Q: What does r²SCAN+rVV10 give for Cs3USe4 [P2/c]?
A: The atomic volume is 38.4 Å³/atom.

Task: estimate the DFT-r2SCAN result for VPd12Al3 [P4/mmm].
Answer: mean Bader charge on vanadium atoms 1.31 e, mean Bader charge on palladium atoms -0.54 e and mean Bader charge on aluminum atoms 1.72 e

Q: What does DFT-r2SCAN give for Nb<sub>2</sub>W<sub>2</sub>CN<sub>3</sub> [#6]?
A: The lattice parameter along the a axis is 5.706 Å, the lattice constant b is 2.923 Å, the length of lattice vector c is 5.817 Å, the ρ is 11.92 g/cc, the mean nearest-neighbor separation is 2.181 Å and the β angle of the conventional unit cell is 119.3 °.

Task: estimate the DFT-r2SCAN result for HfTa<sub>5</sub> [#65].
Answer: real part of the relative permittivity at 633 nm -6.8 and optical dielectric constant (imaginary part, 633 nm) 7.1

Experimentally, ZrO2 (P21/c) has a volume of 11.73 Å³/atom (298 K, diffraction).
Task: estimate the PBE+D3 result for m-zirconium(IV) oxide.
Answer: atomic volume 11.8 Å³/atom

Q: What does vdW-DF-cx give for WAl4 [Cm]?
A: The formation enthalpy is -0.14 eV atom⁻¹.

Q: What does DFT-r2SCAN give for In<sub>5</sub>Ga<sub>2</sub>As<sub>7</sub> [#119]?
A: The formation enthalpy is -0.39 eV atom⁻¹.

Q: What does DFT-PBEsol give for GaAl<sub>5</sub>As<sub>6</sub> [#25]?
A: The maximum first-shell Al–neighbour separation r<sub>max</sub> is 2.461 Å.

Q: What does r²SCAN+rVV10 give for KTl<sub>2</sub>TcI<sub>8</sub> [#10]?
A: The d<sub>NN</sub>(Tc–I) is 2.72 Å, the d<sub>NN</sub>(Tl–I) is 3.20 Å and the d<sub>NN</sub>(K–I) is 3.50 Å.

Q: What does DFT-r2SCAN give for La2ZnIrO6 [P21/c]?
A: The zz component of the La electric-field-gradient tensor in its principal axis system is -9.72 ×10²¹ V/m², the EFG asymmetry parameter η at the La site is 0.57, the modulus of the lanthanum nuclear quadrupole coupling e²Qq/h is 48.4 MHz, the highest La NQR frequency is 10.0 MHz, the zz component of the Zn electric-field-gradient tensor in its principal axis system is 2.02 ×10²¹ V/m² and the EFG asymmetry parameter η at the Zn site is 0.54.

Task: estimate the SOGGA result for LuSeF [#63] (remark: doubtful: it includes the strain energy of another functional's geometry).
Answer: formation enthalpy -2.72 eV atom⁻¹

Q: What does r²SCAN+rVV10 give for Ta3Fe [Pm-3n]?
A: The average DOS within approximately ±0.4 eV of the Fermi level is 0.674 states/eV per atom.